Q: What does r2SCAN give for Co₂Pt (space group C2/c)?
A: The cell volume per atom is 12.5 Å^3/atom.

Q: What does r2SCAN give for BaCdS2 (space group Pnma)?
A: The energy relative to competing phases is 17 meV atom⁻¹.

Q: What does r2SCAN give for Y₄Os₃Ga₅ (space group Amm2)?
A: The energy relative to competing phases is 40 meV atom⁻¹ and the electronic DOS g(EF) is 0.64 per eV per atom.

Task: estimate the r2SCAN result for CsRh2Ge2 (space group I4/mmm).
Answer: formation energy -0.47 eV atom⁻¹

Task: estimate the r2SCAN result for Zn₂(SO₄)S (space group P2₁).
Answer: effective hole mass mh* along the direction of largest mass 9.01 m₀, splitting between the top two valence bands at the VBM 0.25 eV, closest approach in energy of the next band to the lowest conduction band in the vicinity of the CBM 0.41 eV and minimum splitting between the top two valence bands near the VBM 0.06 eV

Task: estimate the PBEsol result for GeSiC₂ (space group R3m) (biaxially strained by -2.4% in the (11-20) plane).
Answer: isotropic shear modulus μ (Hill approximation) 155.4 GPa, VRH Young's modulus 376.0 GPa, ΔE vs. the undeformed cell 20.89 meV atom⁻¹, mean in-plane stress σ∥ (positive = tensile) -12.36 GPa, Poisson's ratio (Voigt–Reuss–Hill average) 0.210 and speed of sound (longitudinal, polycrystalline) 9.519 km/s

Q: What does PBEsol give for TiNbCN (space group P4/mmm)?
A: The elastic-constant Debye temperature TD is 823.8 K.

Q: What does PBEsol give for Zr₂SiN (space group P6₃/mmc)?
A: The cell volume per atom is 15.1 Å^3/atom.

Task: estimate the MS2 result for altaite (PbTe).
Answer: calculated energy gap 0.73 eV
When it is measured, the band gap is 0.29 eV (powder, diffuse reflectance).

Task: estimate the r²SCAN+rVV10 result for ZrNi₄P₂ (space group P4₂/mnm).
Answer: crystal density 7.70 g/cc, energy relative to competing phases -21 meV atom⁻¹, cohesive energy 5.54 eV atom⁻¹ and electronic DOS g(EF) 0.82 per eV per atom

Task: estimate the LDA result for MoCo₃Si₈ (space group Cmmm).
Answer: formation energy -0.37 eV atom⁻¹

Q: What does PBE give for InAl₃C₃ (space group P-6m2)?
A: The DOS within ~0.4 eV of EF is 0.259 states/eV per atom.

Task: estimate the LDA result for MoWSi₄ (space group Cmmm) (remark: doubtful: it includes the strain energy of another functional's geometry).
Answer: formation energy -0.51 eV atom⁻¹

Q: What does r2SCAN give for Er₂CBi (space group P6₃/mmc)?
A: The formation energy is -0.77 eV atom⁻¹.

Q: What does HSE06 give for PbTiO₃ (space group Amm2)?
A: The calculated energy gap is 3.09 eV.

Task: estimate the GLLB-SC result for Rb₂HgO₂ (space group I4/mmm) (remark: doubtful).
Answer: orientationally averaged effective hole mass (harmonic average) 2.720 m₀

Task: estimate the PBE result for rock-salt CaSe (space group Fm-3m).
Answer: CBM effective mass 0.38 m₀

Q: What does r²SCAN+U give for Na₂NiTcO₄ (space group P2/m)?
A: The formation energy is -1.72 eV atom⁻¹.

Q: What does PET-OMat-S (machine-learned potential) give for SnSiO₄ (space group Cmmm)?
A: The cell volume per atom is 10.2 Å^3/atom.

Task: estimate the PBEsol result for cuprite (Cu₂O) (remark: without LO-TO splitting).
Answer: maximum zone-center phonon frequency (no LO-TO splitting) 654 cm^-1
Experimentally, Cu2O (Pn-3m) has a highest zone-centre phonon of 605 cm⁻¹ (cuprite, single crystal, infrared reflectance with Kramers-Kronig transformation).

Task: estimate the r²SCAN+rVV10 result for CrNb₃S₆ (space group P6₃22).
Answer: total magnetic moment per atom 0.30 μB per atom
When CrNb3S6 (P6322) is measured, the saturation moment per atom is 0.29 μB (sqrt3 x sqrt3 Cr-intercalated 2H-NbS2, 4.2 K, M(H) magnetometry).

Q: What does r2SCAN give for ZnRhF₇ (space group Imma)?
A: The crystal density is 3.82 g/cc, the energy relative to competing phases is -6 meV atom⁻¹ and the cohesive energy is 3.35 eV atom⁻¹.

Task: estimate the PBE result for Hf₄Zr₂Ni₃ (space group I4/mcm).
Answer: total magnetic moment per atom 0.00 μB per atom

Task: estimate the HSE06 result for rock-salt NaBr(1 1 0) surface (space group Fm-3m) (d_slab = 4.2 Å).
Answer: calculated energy gap 5.03 eV
When bulk NaBr (Fm-3m) is measured, the band gap is 7.1 eV.